Calculated properties

## monoclinic Ba1 La1 Mo1 O6 Ti1 in No. 7
r2SCAN results
volume: 12.9 Å³/atom

## rhombohedral Cr1 Fe3 O6 in No. 155
r2SCAN+U results
volume: 10.1 Å³/atom

## hexagonal P2 Re1 in No. 194
PET-OMAD-S (machine-learned potential) results
volume: 15.2 Å³/atom

## monoclinic Br4 Tl2 Zn1 in No. 11
r2SCAN+rVV10 results
volume: 31.6 Å³/atom

## antifluorite K2Se
AM05 results
volume: 38.0 Å³/atom
measured: volume = 37.69 Å³/atom (diffraction)

## full-Heusler TmNi2Sn, spin-paired calculation
r2SCAN results
volume: 16.1 Å³/atom

## Ca2YN2 in P-3m1
optB86b-vdW results
volume: 19.5 Å³/atom

## orthorhombic La1 Lu1 Se3 in No. 63
rev-vdW-DF2 results
volume: 26.4 Å³/atom

## cubic Ba1 P1 Pd1 in No. 198
r2SCAN results
volume: 24.0 Å³/atom

## tetragonal O8 Sr1 Tc2 in No. 82
PBE results
volume: 17.3 Å³/atom

## Hg2SO4 in P2/c
PBE results
volume: 18.5 Å³/atom
measured: volume = 16.59 Å³/atom (295 K, diffraction)

## α-CaF2, biaxial ε∥ = +3%, (001) plane
PET-OMat-S (machine-learned potential) results
volume: 14.6 Å³/atom
measured: unstrained CaF2 (Fm-3m): volume = 13.50 Å³/atom (100 K, diffraction)

## cubic Co1 In1 Ni4 in No. 216
r2SCAN results
volume: 12.4 Å³/atom

## Th2TiGeO8 in I-4m2
r2SCAN results
volume: 14.7 Å³/atom

## zinc-blende BeS in F-43m, at 9 GPa
PET-OMAD-S+D3(BJ) (machine-learned potential) results
volume: 12.7 Å³/atom

## monoclinic Ir1 Ni2 Pd1 Si4 in No. 6
BLYP results
volume: 14.5 Å³/atom